Computed values

We ran r2SCAN meta-GGA on ordered AlTa$_{0.25}$Nb$_{0.75}$O$_4$ (space group #3) and found that its average volume per atom is 9.7 Å3/atom.
We ran r2SCAN meta-GGA on Tb2Cu3Cr3Te6 (space group P-3m1) and found that its average volume per atom is 24.0 Å3/atom.
We ran BEEF-vdW on ordered Hf$_{0.5}$Zr$_{0.5}$SeTe (space group #6) and found that its average volume per atom is 30.3 Å3/atom.
We ran r2SCAN meta-GGA on Rb$_2$BeF$_4$ (space group #62) and found that its average volume per atom is 16.3 Å3/atom. When it is measured, the volume is 16.21 Å³/atom (diffraction).
We ran DFT (PBEsol) on MgTl$_2$SiTe$_4$ (space group #121) and found that its average volume per atom is 30.2 Å3/atom.
We ran DFT (PBEsol) on CuTaO3 (space group R-3) and found that its average volume per atom is 11.4 Å3/atom.
We ran r²SCAN+U on K$_3$WF$_7$ (space group #8) and found that its average volume per atom is 16.9 Å3/atom.
When ordered Ba$_{0.5}$Ca$_{0.5}$Pd$_2$Sn (space group #187) is calculated with r2SCAN meta-GGA, the average volume per atom is 23.6 Å3/atom.
We ran r2SCAN meta-GGA on MgZr$_3$ (space group #194) and found that its average volume per atom is 22.5 Å3/atom.
We ran r2SCAN meta-GGA on BaLaAu2As2 (space group P-3m1) and found that its average volume per atom is 25.8 Å3/atom.
When Ca$_4$RhGa (space group #15) is calculated with r2SCAN meta-GGA, the average volume per atom is 28.6 Å3/atom.
We ran vdW-DF3-opt1 on Zr$_2$PtNi$_3$In$_2$ (space group #115) and found that its average volume per atom is 15.9 Å3/atom.
When Ca$_2$(SO$_3$)(SO$_4$) (space group #2) is calculated with r2SCAN meta-GGA, the average volume per atom is 13.1 Å3/atom.
We ran r²SCAN+rVV10 on MgCd7Te8 (space group F-43m) and found that its average volume per atom is 34.4 Å3/atom.
We ran HSE06 hybrid DFT on Sr$_2$IrCd$_2$ (space group #12) and found that its average volume per atom is 29.0 Å3/atom.
We ran r2SCAN meta-GGA on Hf$_2$Fe$_3$Pt (space group #194) and found that its average volume per atom is 15.2 Å3/atom.
We ran HSE06 hybrid DFT on PbSb2O6-type CaSb$_2$O$_6$ and found that its average volume per atom is 13.4 Å3/atom. In experiments on it, the volume is 13.27 Å³/atom (294 K, diffraction).
We ran PET-OMat-S (machine-learned potential) on InBiSe$_2$ (space group #160) and found that its average volume per atom is 30.3 Å3/atom.
When As4Se3 (space group R-3m) (at 4.5 GPa) is calculated with MACE-MPA-0+D3(BJ) (machine-learned potential), the average volume per atom is 20.7 Å3/atom.
When L12 NbRh$_3$ is calculated with BLYP, the average volume per atom is 15.4 Å3/atom. In the lab, it shows a volume of 14.34 Å³/atom (diffraction).
When BaHoFe$_4$O$_7$ (space group #1) is calculated with r²SCAN+U, the average volume per atom is 13.8 Å3/atom.
We ran r²SCAN+rVV10 on Cu3Te4 (space group P-42m) and found that its average volume per atom is 24.8 Å3/atom.
We ran MACE-MPA-0 (machine-learned potential) on WH (space group #194) (biaxial ε$_∥$ = -3%, (0001) plane) and found that its average volume per atom is 8.7 Å3/atom.
When Sr$_2$AsI (space group #166) (uniaxial strain ∥ [1-100]: +3%) is calculated with HSE06 hybrid DFT, the average volume per atom is 36.9 Å3/atom.
We ran HSE06 hybrid DFT on TiWGe2Si2 (space group C2) and found that its average volume per atom is 14.6 Å3/atom.
When ordered Ba$_{2.5}$Sr$_{3.5}$ScInIr$_2$O$_{12}$ (space group #3) (spin polarization neglected) is calculated with r2SCAN meta-GGA, the average volume per atom is 14.6 Å3/atom.
When LiTaO$_3$ (space group #65) is calculated with r2SCAN meta-GGA, the average volume per atom is 12.8 Å3/atom. In experiments on LiTaO3 (R3c), the volume is 10.57 Å³/atom (293 K, diffraction).
We ran r2SCAN meta-GGA on CaRhF$_6$ (space group #12) and found that its average volume per atom is 16.1 Å3/atom.
We ran HSE06 hybrid DFT on CuZr$_2$Sb$_3$ (space group #115) and found that its average volume per atom is 22.0 Å3/atom. Experiment gives it a volume of 22.51 Å³/atom (diffraction).
We ran HSE06 hybrid DFT on Ag2GeS3 (space group Cmc21) and found that its average volume per atom is 22.7 Å3/atom. In experiments on it, the volume is 22.06 Å³/atom (diffraction).
We ran r2SCAN meta-GGA on BaLa5Ir3 (space group C2/m) and found that its average volume per atom is 35.2 Å3/atom.
We ran r2SCAN meta-GGA on K$_2$YPuO$_4$ (space group #10) and found that its average volume per atom is 16.7 Å3/atom.